Sc3TlKTe6 [C2, no. 5] / PBEsol / calculated electronic band gap: 0.00 eV
C12H22N4O10 [P-1, no. 2] / HSE06 / calculated electronic band gap: 5.96 eV
GaScY [P-62m, no. 189] / r²SCAN / calculated electronic band gap: 0.00 eV
Be2NaCsF6 [C2/c, no. 15] / r²SCAN / calculated electronic band gap: 7.75 eV
Ba2SrAl2As4 [C2/m] / HSE06 / calculated electronic band gap: 0.76 eV
HfSiSe4 [I4_1/a, no. 88] / HSE06 / calculated electronic band gap: 0.52 eV
Na5CuF8 [Cmmm] / HSE06 / calculated electronic band gap: 3.97 eV
Cs2IrBr2F4 [I4/mmm] / r2SCAN+rVV10 / calculated electronic band gap: 0.53 eV
RuSi [Immm] / HSE06 / calculated electronic band gap: 0.00 eV; vs lab value: RuSi (P213): band gap = 0.26 eV (electrical transport)
C8H12F6N4O6S2Zn [P-1, no. 2] / r2SCAN+rVV10 / calculated electronic band gap: 5.07 eV
PaIn2BaCl8 [Pmmm, no. 47] / HSE06 / calculated electronic band gap: 2.74 eV
rock-salt BaO [Fm-3m] / GW (G0W0 from r2SCAN) / calculated electronic band gap: 3.18 eV; vs lab value: band gap = 4.2 eV (single crystal)
TeI3 [Cm, no. 8] / HSE06+D3 / calculated electronic band gap: 1.94 eV
trirutile FeNiLiF6 [P4_2nm, no. 102] / HSE06 / calculated electronic band gap: 4.22 eV
V2CrLi3Se6 [C2/m, no. 12] / HSE06 / calculated electronic band gap: 0.82 eV
SnIn3Ba2 [Cm, no. 8] / r2SCAN+SOC / calculated electronic band gap: 0.00 eV
matlockite-type BaHCl / r2SCAN+rVV10 / calculated electronic band gap: 3.65 eV
CrGeAsO [Pmc2_1, no. 26] / HSE06 / calculated electronic band gap: 0.00 eV
RhRuTi2 [Fm-3m, no. 225], (110) face, film thickness 10.8 Å / vdW-DF3-opt1 / calculated electronic band gap: 0.00 eV
Ca2Au2Sb [Immm] / r2SCAN+rVV10 / calculated electronic band gap: 0.00 eV
ordered SnTe0.2S0.8 [Cmc2_1, no. 36] / HSEsol / calculated electronic band gap: 0.96 eV
ordered In0.25Ga0.75N [P6_3mc, no. 186] / an optimally tuned hybrid with spin-orbit coupling / calculated electronic band gap: 2.45 eV; vs lab value: In0.25Ga0.75N (alloy, P63mc): band gap = 2.55 eV (film, 105 nm, 295 K, optical transmission)
RbLi2VSe4 [I-42m] / HSE06 / calculated electronic band gap: 1.84 eV
ordered TiTa0.5Nb0.5 [Pmm2, no. 25], 1/1 superlattice / HISS / calculated electronic band gap: 0.00 eV
Mn3CoNa3S8 [R-3m, no. 166] / HSE06 / calculated electronic band gap: 0.00 eV
ZrNF [P2_1/c, no. 14] / HSE06 / calculated electronic band gap: 3.29 eV
cubic Ag2O [Pn-3m] / r2SCAN+rVV10 / calculated electronic band gap: 0.25 eV; vs lab value: band gap = 1.35 eV (approximate)
AlV3 [Pm-3n, no. 223], under biaxial strain of +1.5% in the (001) plane / BEEF-vdW / calculated electronic band gap: 0.00 eV; vs lab value: unstrained AlV3 (A15, Pm-3n): band gap = 0 eV (a metal, no gap)
Bi2Te3-type In2Te3, under an applied pressure of 0.5 GPa / TM / calculated electronic band gap: 0.00 eV; vs lab value: In2Te3 (α, cubic, F-43m) at ambient pressure: band gap = 1.02 eV
Zn8(SO)(O2)7 [R3] / DD-r2SCANH with spin-orbit coupling / calculated electronic band gap: 4.88 eV
CsMgAgTe2 [I-4m2] / r²SCAN / calculated electronic band gap: 2.19 eV
Ga3Pt2Si [Pn-3m, no. 224] / r²SCAN / calculated electronic band gap: 0.00 eV